dicalcium nitride (P-3m1), wavelength: 633, thickness: 200 by GGA-PBEsol → CIE b* -8, C* 8, solar absorptance of a flat surface 68 %, light transmittance τ_v of a layer of thickness 200 nm under daylight illumination 2 %, photon-energy span of the hyperbolic band 0.88 eV, reflectance difference between polarizations at 633 nm 20 points
aluminum oxide (R3m) by GGA-PBEsol → heat of formation -2.99 eV/atom [observed: Al2O3 (phase not stated): formation enthalpy -1676 kJ/mol (298.15 K)]
CuScOS (P4/nmm) by r²SCAN (remark: without LO-TO splitting) → highest Γ-point phonon frequency 592 cm^-1
NSbSm2 (P4/nmm) by PBEsol, at 300 K with vibrations → V(300 K) from PBEsol including phonons 23.76 Å³ per atom
Cl6Li2Pd (Fddd) by r2SCAN+rVV10 → density 2.93 g/cc, energy relative to competing phases -46 meV per atom, atomisation energy per atom 3.04 eV/atom
AlCuRu (I4mm), in the NiCuAl lattice by GGA-PBEsol → theoretical E_gap 0.00 eV
layered α-lithium aluminum oxide, under biaxial strain of +0.8% in the (11-20) plane by GGA-PBEsol → unit-cell edge length c 14.31 Å, density 3.347 g/cc, average nearest-neighbor distance ⟨d_NN⟩ 1.967 Å, minimum first-shell coordination distance d_min of O 1.918 Å, maximum distance from O to its first-shell neighbors 2.124 Å, strain perpendicular to the (11-20) plane -0.223 % [observed: unstrained LiAlO2 (R-3m): a = 2.8, c = 14.216 Å (powder, X-ray diffraction); unstrained LiAlO2 (α, R-3m): density 3.41 g/cm³]
F4SrTi (I41/amd) by r2SCAN+U → density 4.27 g/cc, energy relative to competing phases 51 meV per atom
AgNi2Sn (Fm-3m) by GGA-PBEsol → unit cell dimension a 6.088 Å, density 10.12 g/cc, average nearest-neighbor distance ⟨d_NN⟩ 2.636 Å
LuPbPd (P-62m) by r²SCAN → net magnetic moment μ 0.00 μ_B/atom
N3Nb2Ti (P-6m2) by PET-OMAD-S (machine-learned potential) → lowest zone-center optical phonon frequency (negative if imaginary) 155.3 cm^-1
sodium yttrium fluoride (P4/mmm) by r2SCAN, of the electrons alone, at long wavelengths → refractive index (RI) 1.472, optical birefringence 0.056